1. CaC2 (I4/mmm), +2.4% biaxial strain in the (100) plane, other dimensions held: optB88-vdW calculated direct band gap 2.455 eV
2. ordered CuI0.5Br0.5 (P3m1): r²SCAN+D4, averaged at 300 K average hole effective mass 2.04 m_e
3. delafossite CuInO2 (R-3m), at 1.5 GPa: DFT (PBEsol) volume per atom 13.4 Å³ per atom [experimental value: CuInO2 (R-3m) at ambient pressure: volume = 13.60 Å³/atom (diffraction)]
4. CaBeB (Pmma): r²SCAN+rVV10 net magnetic moment μ 0.00 Bohr magnetons per atom
5. ilmenite-type NiMnO3 (R-3), transition: Curie: r²SCAN+U fit to orders Weiss temperature θ from a fit to spin-configuration energies -181 K, spin-wave bandwidth from exchange constants fitted to magnetic orderings 77 meV, magnon stiffness by total-energy mapping analysis 520 meV Å²
6. ScAuGe (P63mc), at 2.5 GPa: DFT (PBEsol) (remark: doubtful) density of states within about 0.2 eV of the Fermi energy 0.188 states/eV per atom
7. Li2Br3O2(ClO2) (P1): r²SCAN+rVV10 ρ_calc 3.09 g/cm3, decomposition energy ΔEd (compound minus competing phases) 200 meV per atom, E_coh per atom 2.64 eV per atom
8. InI (Cmcm): a calculation of masses (PBEsol's bands fitted to HSE06's, with spin-orbit coupling) assured m*_DOS,e (HSE06) 0.39 m_e
9. RhPt4Ga3 (Pbam): DFT (PBE) formation energy -0.56 eV per atom
10. MgCdSn2P4 (I-42m): G0W0 with spin-orbit coupling calculated Eg 1.19 eV
11. Ra4Hg (I4/m): r2SCAN meta-GGA decomposition energy ΔEd (compound minus competing phases) 30 meV per atom, total DOS at the Fermi energy 1.33 per eV per atom
12. In3AsTe2Br2 (P3m1): r²SCAN with spin-orbit coupling overall uniaxial spin fraction at the conduction band minimum in r²SCAN 50 %, valley splitting at the valence band maximum (r2SCAN) 0.000 meV
13. Tl2MoO4 (P-3m1): DFT (PBE) net magnetic moment μ 0.00 Bohr magnetons per atom
14. ZrCo2Si2 (Fmmm): DFT (PBEsol) transverse elastic wave velocity in the polycrystal 4.195 km s⁻¹, elastic Debye temperature θD 587.6 K
15. SrSi7P10 (P1): r2SCAN meta-GGA net magnetic moment μ 0.00 Bohr magnetons per atom
16. Cs2InAlF6 (Fm-3m): r²SCAN+rVV10 ρ_calc 4.85 g/cm3, decomposition energy ΔEd (compound minus competing phases) 35 meV per atom, E_coh per atom 4.53 eV per atom
17. Li6AlP3 (Cm): LAK net magnetic moment μ 0.00 Bohr magnetons per atom
18. CuAl6 (R-3), on the lattice of AgAl6: DFT (PBEsol) density of states within about 0.2 eV of the Fermi energy 0.385 states/eV per atom
19. Tl2SrO2 (R-3m): r2SCAN meta-GGA ion-clamped dielectric constant 6.11, lowest optical phonon frequency at Γ 32 cm-1, maximum zone-center phonon frequency with LO-TO splitting 441 cm-1
20. YAlN2 (P3m1), +3% biaxial strain in the (0001) plane: DFT (PBEsol) transverse elastic wave velocity in the polycrystal 3.226 km s⁻¹, elastic Debye temperature θD 443.4 K
21. SiAsCl (Pmn21): r²SCAN, of the electrons alone birefringence magnitude 0.463, n 2.450
22. AlB2N2P (I-4m2), -1.2% biaxial strain in the (001) plane: DFT-LDA reciprocal of the direction-averaged inverse hole effective mass 0.365 m_e, energy relative to the unstrained structure 3.593 meV per atom, average in-plane stress (tensile positive) -5.376 GPa
23. SrCS3 (R3c): r²SCAN+rVV10 ρ_calc 2.94 g/cm3, decomposition energy ΔEd (compound minus competing phases) 202 meV per atom, E_coh per atom 4.57 eV per atom
24. Ta2VCoB4 (Amm2): r2SCAN meta-GGA ρ_calc 10.70 g/cm3, decomposition energy ΔEd (compound minus competing phases) 115 meV per atom, E_coh per atom 6.90 eV per atom, total DOS at the Fermi energy 0.26 per eV per atom
25. BeSnS2 (P3m1): DFT (PBEsol) lowest optical phonon frequency at Γ (imaginary shown as negative) 58.99 cm-1
26. CsLaFe2O5 (P21/c): r²SCAN+U volume per atom 15.4 Å³ per atom
27. HfTaNb2N4 (P4mm): DFT (PBEsol) lowest optical phonon frequency at Γ (imaginary shown as negative) 66.04 cm-1
28. zinc-blende Si0.5Ge0.5: BLYP reciprocal of the direction-averaged inverse hole effective mass 0.093 m_e
29. BiO2 (C2/c): r²SCAN+rVV10 ρ_calc 9.54 g/cm3, decomposition energy ΔEd (compound minus competing phases) -13 meV per atom, E_coh per atom 3.92 eV per atom
30. Cs2TiI6 (Fm-3m): r²SCAN+rVV10 dn_avg/dP 135.80 10⁻³ per GPa, maximum stress-optic coefficient 136.61 per TPa, max. AOFM for longitudinal acoustic waves 738.25 10⁻¹⁵ s³/kg, max. Brillouin FOM (n⁷p²/ρv) 2073 10⁻⁹ m² s/kg
31. Rb2AuBi (Cmcm): HSE06 hybrid DFT calculated minimum direct band gap 1.49 eV
32. Au2AgSn (P-6m2): DFT (PBEsol) (remark: without LO-TO splitting) highest Γ-point phonon frequency 169 cm-1